Computed values

Rb2PaTaSe6 (space group P-3m1), no spin by r²SCAN+rVV10 => calculated band gap Eg 0.00 eV
Ti5As6 (space group P-31c, no. 163) by r2SCAN => calculated band gap Eg 0.00 eV
cubic barium chloride, at 2 GPa by PBEsol => calculated band gap Eg 5.50 eV
zinc-blende aluminum phosphide by HSE06@PBE => calculated band gap Eg 2.31 eV [observed: band gap = 2.5 eV]
Mg2TiSiO6 (space group R3, no. 146) by LDA => calculated band gap Eg 3.52 eV
K2ZrBr2Cl4 (space group P4/mnc, no. 128) by r²SCAN+rVV10 => calculated band gap Eg 3.57 eV
BaCaCdSb2 (space group Cmc2_1, no. 36) by HSE06 => calculated band gap Eg 0.76 eV
CdAl2SeS3 (space group Pc, no. 7) by DD-r²SCANH with spin-orbit coupling => calculated band gap Eg 4.48 eV
thortveitite-type cadmium pyroarsenate (space group C2/m, no. 12) by G0W0 with spin-orbit coupling => calculated band gap Eg 4.43 eV
FeO (space group C2/c) by r²SCANh => calculated band gap Eg 1.80 eV
Lu2CSe (space group R-3m, no. 166) by HSE06 => calculated band gap Eg 0.15 eV
Heusler Cu2ZrIn by PBE => calculated band gap Eg 0.00 eV
cubic K2LiAlF6 (space group Fm-3m) by HSE06 => calculated band gap Eg 10.22 eV
rhombohedral aluminum carbide, -1% equibiaxial strain in (0001) by TPSS => calculated band gap Eg 1.26 eV [observed: unstrained Al4C3 (R-3m): band gap = 3.0 eV (approximate value)]
HgP4 (space group P2/m, no. 10) by HSE06 => calculated band gap Eg 0.12 eV
HgNbVO6 (space group C2/m) by r²SCAN+D4 => calculated band gap Eg 2.48 eV